First-principles data

Compound & Space group & System & Method & Remark & Result & experiment \\
\hline
K$_3$YTa$_2$O$_8$ & P$\bar{3}$m1, #164 & - & DFT (r2SCAN) & - & first-neighbor distance r(Ta–O) 1.80 Å; first-neighbor distance r(Y–O) 2.25 Å; first-neighbor distance r(K–O) 2.47 Å & - \\
Ti2Sn3SSe9 & P1 & neutral Se vacancy (site 7 of 9), 30-atom cell & HSE12 & - & electronic density of states near the Fermi level (within about 0.4 eV) 0.102 states/eV per atom & - \\
ZnAlGaO4 & Imma & - & r2SCAN+D4 & - & one-third of the trace of the high-frequency dielectric tensor 3.515; long-wavelength index of refraction (isotropic average) 1.875 & - \\
ordered Cd$_{0.375}$Hg$_{0.625}$O & P1, #1 & at 8 GPa & r2SCAN+D3(BJ) & - & volume per atom 13.6 Å³ per atom & - \\
Cu$_5$Ga$_2$Al & I4/mmm, #139 & - & DFT (r2SCAN) & - & first-neighbor distance r(Cu–Al) 2.58 Å; shortest Cu–Cu distance 2.58 Å; first-neighbor distance r(Cu–Ga) 2.60 Å & - \\
Sr$_2$Mg$_5$Al$_5$ & Pmmm, #47 & - & DFT (r2SCAN) & - & CIELAB lightness L* 85; colour parameter a* 0.00; CIELAB b* -2; chroma (C*$_{ab}$) 2 & - \\
LiTi$_3$N$_4$ & Cmmm, #65 & - & DFT (r2SCAN) & - & reflectance (λ = 450 nm) 40 %; reflectance (λ = 550 nm) 35 %; reflectance (λ = 633 nm) 31 %; reflectance (λ = 650 nm) 30 % & - \\
KNa2In(PO4)2 & P-3 & (01-11) surface & r2SCAN+rVV10 & about 1.2 eV more on a face of like energy; a learned potential puts a cut that couldn't be used 0.07 J/m² lower & surface ionization energy (IE) calculated with a semilocal XC functional 5.82 eV; surface electron affinity (semilocal DFT) 1.31 eV & - \\
Hf$_2$FePd$_9$ & P$\bar{3}$m1, #164 & - & DFT (r2SCAN) & not the ground state & magnetic moment 0.38 μB/atom & - \\
Ba$_3$Mn$_2$O$_8$ & R$\bar{3}$m, #166 & - & hybrid DFT (HSE06) & - & volume per atom 15.6 Å³ per atom & volume 15.53 Å³/atom (295 K, diffraction) \\
ordered Sr$_{0.5}$Ca$_{0.5}$F$_2$ & I4$_1$/amd, #141 & - & r2SCAN+SOC & - & spin-orbit-induced spin splitting in the valence band 0.00 meV; VB spin-splitting coefficient α 0.00 eV Å; CB spin splitting 0.00 meV; coefficient α of the linear-in-k spin splitting in the conduction band 0.00 eV Å & - \\
Ca$_2$LaNbO$_6$ & R3, #146 & -1% biaxial strain in the (0001) plane & HSE06+BSE & doubtful & E$_b$^exc of the direct-exciton ground state 1.099 eV; spectral position of the lowest-energy bright exciton 4.639 eV; n(589 nm) with excitonic effects 2.140 & - \\
PdBe12 & I4/mmm & - & DFT (r2SCAN) & - & real part ε$_1$ of the complex permittivity for 633 nm light 4.7; imaginary permittivity ε″ at 633 nm 18 & - \\
β-USi2 & P6/mmm & +3% biaxial strain in the (10-10) plane & hybrid DFT (HSE06) & - & magnetic moment 0.68 μB/atom & - \\
K2CdSiTe4 & I-42m & (100) surface, 12.7 Å film & EV93 & - & computed smallest valence-to-conduction band gap at the same k-point 1.728 eV & - \\
Zn$_2$Sn$_3$O$_8$ & P6$_3$mc, #186 & - & DFT (r2SCAN) & - & largest electro-optic tensor element r$_{ij}$ 1.28 pm/V; (n³r)_max 8.74 pm/V; max. EO figure of merit n³r/ε$_r$ (ε$_r$ parallel to the field) 0.77 pm/V & - \\
Mg$_5$Ga$_4$ & C2/m, #12 & - & DFT (r2SCAN) & - & Ga 4s PDOS per atom integrated over occupied states 1.4; gallium 4s band centre (filled states only, Fermi level at zero) -6.33 eV; Ga 4p PDOS per atom integrated over occupied states 3.1; gallium 4p band centre (filled states only, Fermi level at zero) -2.72 eV & - \\
Sr$_3$Y$_2$BiCu$_3$FeO$_{12}$ & Amm2, #38 & - & r2SCAN+U & - & distance to the convex hull 44 meV atom⁻¹; ρ 6.30 g/cc; DFT+SOC formation energy -2.295 eV per atom & - \\
Ba$_2$Mg$_{12}$Sn$_7$ & P$\bar{3}$, #147 & - & DFT (r2SCAN) & - & V$_{zz}$ at the Ba nucleus -4.97 ×10²¹ V/m²; Ba-site field-gradient asymmetry parameter 0.00; magnitude of the Ba quadrupole coupling constant 28.3 MHz; highest Ba NQR frequency 14.2 MHz & - \\
Ru$_2$AlSi & Fm$\bar{3}$m, #225 & - & DFT (r2SCAN) & - & ρ 8.46 g/cc; energy above the convex hull of competing phases 9 meV atom⁻¹; cohesive energy E$_c$ 5.96 eV per atom; electronic DOS g(E$_F$) 0.41 per eV per atom & - \\
CaYAuTe$_3$ & Pnma, #62 & - & r2SCAN+rVV10 & - & average net Bader charge per Ca atom 1.48 e; average net Bader charge per Y atom 1.85 e; average net Bader charge per Au atom -0.40 e; average net Bader charge per Te atom -0.98 e & - \\
β-InSe & - & - & r2SCAN+rVV10 & - & ratio of bulk to shear moduli (K/G) 1.85; v$_l$ 2.97 km s⁻¹; transverse elastic wave velocity v$_t$ 1.66 km s⁻¹; mean sound speed 1.85 km s⁻¹; T$_D$ 178 K; theoretical minimum κ$_L$ 0.37 W/m·K & InSe (hexagonal): Debye temperature 190 K \\
wurtzite AlN & P6$_3$mc, #186 & - & DFT (PBEsol) & - & lattice thermal conductivity at 300 K, averaged over x, y and z 304.3 W/m·K; in-plane (⊥ c) lattice thermal conductivity at 300 K 310.7 W/m·K; c-axis κ$_{lat}$ at 300 K 291.3 W/m·K; average κ$_L$ at 300 K (isotopically pure) 304.6 W/m·K & thermal conductivity 2.5 W/(cm K) (single crystal, 300 K, grown by sublimation), thermal conductivity 285 W/(m K) (295 K) \\
KBaFeS$_4$ & Pnma, #62 & - & r2SCAN+rVV10 & - & modulus of rigidity 14 GPa; E-modulus 37 GPa & - \\